According to r2SCAN meta-GGA, MoNbAl2 in P4/mmm has a calculated Eg of 0.00 eV. At the GW (G₀W₀@r2SCAN) level, Cd2Zn4S5Te in P3 shows a calculated Eg of 2.81 eV. At the HSE06+D3(BJ) level, P2SSe2 in C2/m shows a calculated Eg of 0.65 eV. At the HSE06 hybrid DFT level, RbSnInBr6 in P312 shows a calculated Eg of 2.95 eV. According to HSE06 hybrid DFT, ordered PbTe0.5Se0.5 in I41/amd has a calculated Eg of 0.77 eV. In experiments on PbTe0.5Se0.5 (alloy, Fm-3m), the band gap is 0.3 eV (300 K, optical gap). At the rev-vdW-DF2 level, CaMg2Bi2 in P-3m1 shows a calculated Eg of 0.54 eV. At the GGA-PBEsol level, Fr4Au4Se3S in Imm2 (at 3 GPa) shows a calculated Eg of 1.42 eV. According to HSE06 hybrid DFT, Sc2(CN2)3 in R-3c has a calculated Eg of 4.67 eV. At the HSE06 hybrid DFT level, CrSBr in Pmmn shows a calculated Eg of 1.78 eV. Experiment gives it a band gap of 1.5 eV (approximate). According to HSE06 hybrid DFT, a random alloy of TiAlO3 in P-1 has a calculated Eg of 1.21 eV. At the r2SCAN meta-GGA level, Gd3Pt2In3 in P-62m shows a calculated Eg of 0.00 eV. According to r2SCAN meta-GGA, PdGaSn in F-43m has a calculated Eg of 0.00 eV. According to HSE06 hybrid DFT, Th5Bi3 in P63/mcm has a calculated Eg of 0.00 eV. According to HSE06+D3, CuGa2AsSe2 in Cm has a calculated Eg of 1.28 eV. According to r2SCAN meta-GGA, MgSc3Ag2 in P4/mmm (in the MgSc3Pd2 lattice) has a calculated Eg of 0.00 eV. According to HSE06 hybrid DFT, brannerite-type ZnV2O6 (biaxial ε∥ = +3%, (010) plane) has a calculated Eg of 3.80 eV. As measured, unstrained ZnV2O6 (C2/m) has a band gap of 2.09 eV (powder, diffuse reflectance). At the DFT-LDA level, ZnAlSbTe in R3m (uniaxial strain ∥ [1-100]: +2%, transverse dimensions constant) shows a calculated Eg of 0.83 eV. At the HSE06+D3(BJ) level, Sb2PTe3 in Cm (+0.5% uniaxial strain along [001]) shows a calculated Eg of 0.00 eV. At the evGW0@r2SCAN level, NaAuF2 in R-3m shows a calculated Eg of 3.69 eV. According to r2SCAN meta-GGA, Ac3NpO7 in Cmcm has a calculated Eg of 1.07 eV. According to GGA-PBEsol, Sc2VPO8 in P2/c (superlattice, 2/2 stacking) has a calculated Eg of 2.92 eV. When ScV0.5P0.5O4 (alloy, I41/amd) is measured, the band gap is 3.46 eV (295 K, diffuse reflectance). At the HSE06+D3(BJ) level, Mo3S3Se2Te in Cm shows a calculated Eg of 1.33 eV. According to HSE06 hybrid DFT, CsSbO3 in R-3 has a calculated Eg of 4.39 eV. According to HSE06 hybrid DFT, La6Cu8P8O3 in C222 has a calculated Eg of 0.00 eV.